Calculated properties

Compound  Symmetry  System  Method  Remark  Result  lab value
HfSe2  R-3m  -1.5% biaxial strain in the (0001) plane  rev-vdW-DF2  -  calculated smallest direct gap 1.389 eV  unstrained HfSe2 (1T, P-3m1): smallest direct gap 2.02 eV (reflectivity)
CaPuIrO6  P-31c  -  r2SCAN shifted to the HSE06 gap  -  onset of direct absorption at 10 per μm 0.96 eV; efficiency of an ideal solar cell 0.5 μm thick by direct absorption 30.0 %  -
HoIrSi3  I4mm  -  r2SCAN+SOC  The undoped crystal's own electrons and holes change the coefficient by 10 μV/K or more up to 10²¹ per cm³ at 300 K, up to 10²¹ at 600 K and up to 10²¹ at 900 K, and the second set's often at heavier doping and lower temperature too. Those values hang on the overlap, and on giving electrons and holes the same relaxation time. In the DFT code and without spin-orbit coupling, HSE06 gives these bands no gap  undoped conductivity over relaxation time (a, 300 K) 340 ×10¹⁸ per Ω m s; undoped conductivity over relaxation time (a, 600 K) 350 ×10¹⁸ per Ω m s; undoped conductivity over relaxation time (a, 900 K) 350 ×10¹⁸ per Ω m s; undoped conductivity over relaxation time (c, 300 K) 340 ×10¹⁸ per Ω m s; undoped conductivity over relaxation time (c, 600 K) 340 ×10¹⁸ per Ω m s; undoped conductivity over relaxation time (c, 900 K) 340 ×10¹⁸ per Ω m s  -
InAl2Ge2  P-3m1  -  r2SCAN  -  states at the Fermi level per eV per atom of its element (In 5s) 0.30; states at the Fermi level per eV per atom of its element (In 5p) 0.11; states at the Fermi level per eV per atom of its element (Al 3p) 0.16; states at the Fermi level per eV per atom of its element (Ge 4s) 0.048; states at the Fermi level per eV per atom of its element (Ge 4p) 0.38  -
Mg7Cu  P-6m2  -  r2SCAN  -  nearest neighbours (Mg–Mg) 2.98 Å; nearest neighbours (Mg–Cu) 3.02 Å  -
InB3PBi3  Pmm2  -  PBEsol  -  density of states within about 0.2 eV of the Fermi level 0.210 states/eV per atom  -
CaAu2GaAl  P4/nmm  -  r2SCAN  -  states at Fermi level with spin-orbit coupling 0.40 per eV per atom  -
Cs2Cu3NiF10  P-1  -  r2SCAN+U  -  magnetic moment 0.1 μB/atom  -
Ir2Rh  P-3m1  (0001) surface plane, thickness t = 13.2 Å  vdW-DF  -  work function 5.1 eV  -
Pd5Au6Zn  Cmmm  -  r2SCAN  -  plasma frequency 5.71 eV; rms Fermi velocity 7.02 ×10⁵ m/s; resistivity times mean free path 11.8 ×10⁻¹⁶ Ω m²; lowest plasma frequency 4.97 eV; highest plasma frequency 6.10 eV; resistivity times mean free path along best axis 10.6 ×10⁻¹⁶ Ω m²  -
cubic Au (100) contact on orthorhombic TlF3 (010)  -  -  r2SCAN+rVV10 with HSE06 band edges  this method failed a lab check: a barrier's change between two metals on one substrate  electron barrier -0.578 eV; hole barrier 3.82 eV  -
Cs3BaMg2Br9  P-3m1  -  HSE06  -  calculated least direct gap 4.97 eV; calculated band gap with spin-orbit coupling 4.78 eV; calculated least direct gap with spin-orbit coupling 4.89 eV  -